First-principles data

Formula  Symmetry  System  experiment  Functional  Remark  Result
Co2TiSi  #123  -  -  DFT-r2SCAN  -  volume 11.9 Å³/atom
Zr2Se  #58  -  -  DFT-r2SCAN  -  mean Bader charge on zirconium atoms 0.78 e; mean Bader charge on selenium atoms -1.56 e
Na2NiSc2O5  #160  -  -  DFT-r2SCAN  -  E_form -2.68 eV atom⁻¹
Sc3PtAuIn3  #174  -  -  DFT-r2SCAN  -  mean Bader charge on scandium atoms 1.58 e; mean Bader charge on platinum atoms -1.93 e; mean Bader charge on gold atoms -1.58 e; mean Bader charge on indium atoms -0.41 e
LiZnPS4  I-4  -  -  r²SCAN+rVV10  -  compression modulus 36 GPa
silica  #33  -  SiO2 (rutile (stishovite), P42/mnm): highest zone-centre phonon = 967 cm⁻¹ (Raman scattering)  PET-OMAD-S (machine-learned potential)  without LO-TO splitting  highest phonon wavenumber at q = 0 (without LO–TO splitting) 1165 1/cm
MnFeInGa  #47  -1% biaxial strain parallel to (010)  -  optB88-vdW  -  density of states within about 0.2 eV of the Fermi energy 0.732 states/eV per atom; mean Fermi velocity ⟨vF⟩ 3.399 10⁵ m/s; near-EF spin polarization -43.94 %; maximum site-projected spin moment 2.784 μB; E_strain 2.150 meV atom⁻¹; half-trace of the in-plane stress tensor (compression negative) -2.289 GPa
Sr2Al3Sn  R-3m  Ca substituting for Sr, 1 in 8  -  DFT-r2SCAN  -  substitution energy -0.02 eV
Ca2P2S6  P21/c  Br on S's site, site 4e at 0.38 0.01 0.76  -  DFT-HSE06  further charges may be stable  ε(+/−) − Ev 2.24 eV; Ec − ε(+/−) 1.99 eV
ScSnF5  Immm  -  -  DFT-r2SCAN  -  lattice parameter a 4.070 Å; cell parameter along the b axis 6.945 Å; c lattice constant 8.589 Å; density 3.538 g/cc; nearest-neighbor distance averaged over all atoms 2.058 Å
4H-aluminum nitride  -  absolute temperature 300 K  AlN (2H, P63mc): thermal conductivity = 2.85 W/(cm K); AlN (phase not stated): thermal conductivity = 180 W/(m K) (ceramic, sintered with 8% Y2O3, yttrium aluminate second phase)  DFT-r2SCAN  -  phonon thermal conductivity along the a axis 260 W/mK; lattice contribution to the b-axis thermal conductivity 260 W/mK; lattice thermal conductivity κl in the c direction 200 W/mK
Zr2Rh5Ga  #55  -  -  DFT-r2SCAN  -  compression modulus 213 GPa
Rb2BiSbO4  #5  [100] axis strained uniaxially by +1.5%  -  CHGNet 0.3.0+D3(BJ) (machine-learned potential)  -  E_strain 0.354 meV atom⁻¹; uniaxial stress (tension positive) 0.385 GPa
Ba2GaGeN  #11  neutral Ga vacancy (V_Ga), Ga-rich  -  r²SCAN+rVV10  -  ΔEf without atomic relaxation 3.53 eV
Ta3Nb  #123  -  -  r²SCAN+rVV10  -  E_form 0.00 eV atom⁻¹
MgZnSe2  #33  -  -  r²SCAN+rVV10 shifted to the HSE06 gap  -  direct optical absorption onset E_onset at 1 μm⁻¹ 3.16 eV; theoretical offset of the absorption onset above the band gap 0.03 eV; direct optical absorption onset E_onset at 10 μm⁻¹ 4.34 eV; direct absorption coefficient at 589 nm 0.00 per μm; limiting efficiency of a 0.5-micrometre-thick solar cell based on the direct absorption spectrum 3.0 %
MgPd(110) [Pm-3m] deposited on PtP2(110) [Pa-3]  -  -  -  r²SCAN+rVV10  -  shortest nearest-neighbour distance across the interface 2.32 Å; dipole potential step across the interface -1.01 eV
BaAuF6  #2  -  -  DFT-r2SCAN  -  principal component of the electric field gradient at the barium site -9.46 ×10²¹ V/m²; quadrupole asymmetry parameter for barium 0.39; Ba quadrupolar coupling magnitude 54.0 MHz; maximum barium nuclear quadrupole resonance (NQR) frequency 27.7 MHz
ThV2Al20  #227  -  -  DFT-r2SCAN  -  modulus of elasticity in shear 71.9 GPa; Young's modulus (Y) 175 GPa; Poisson's ratio 0.22; density 3.84 g/cc; bulk modulus (K) 103 GPa; universal anisotropy 0.05
Ba2TiOF6  #9  -  -  DFT-r2SCAN  -  principal component of the electric field gradient at the titanium site -7.43 ×10²¹ V/m²; quadrupole asymmetry parameter for titanium 0.11; Ti quadrupolar coupling magnitude 44.4 MHz; maximum titanium nuclear quadrupole resonance (NQR) frequency 9.50 MHz; principal component of the electric field gradient at the oxygen site -1.26 ×10²¹ V/m²; quadrupole asymmetry parameter for oxygen 0.16
Y2Pt8B  #38  -  -  DFT-r2SCAN  -  E_form -0.86 eV atom⁻¹
NaCuAsO4  #14  -  -  DFT-r2SCAN  -  compression modulus 88 GPa
Zr2VFe3  #166  under an applied pressure of 12 GPa  -  DFT-PBEsol  -  lowest q = 0 optical phonon frequency ν_opt (minus sign if imaginary) 155.7 1/cm
Fe68Ni14Si2B16 glass  -  -  -  DFT-r2SCAN  a learned potential made the glass  density 7.50 g/cc
CaPt6Ga4  #187  -  -  DFT-r2SCAN  -  compression modulus 171 GPa
Ge5Se6  C2/m  -  -  MACE-MPA-0 (machine-learned potential)  -  Debye temperature (elastic) 234.7 K
LaAuGe  P-6m2  -  -  DFT-r2SCAN  -  ε′(633 nm) 3.9; ε2 at 633 nm 11
Bi3TaO7  #2  -  -  DFT-r2SCAN  -  averaged LO-phonon energy ELO 57 meV
Y2PdGa7  #99  -  -  DFT-r2SCAN  -  n(Ga 4p) per atom summed over filled states 2.2; EF-referenced center of mass of the occupied Ga 4p partial DOS -3.99 eV
CaCuPuSe3  #63  -  -  DFT-r2SCAN  -  hole eff. mass (c direction) 0.56 m_0; hole effective mass along the a axis 1.4 m_0; b-axis hole mass mh,b 6.8 m_0
Mn5Se8  #216  -  -  DFT-HSE06  -  theoretical spin-resolved band gap (one channel) 2.53 eV
YMnGe  Pnma  -  -  DFT-r2SCAN  without LO-TO splitting  highest phonon wavenumber at q = 0 (without LO–TO splitting) 227 1/cm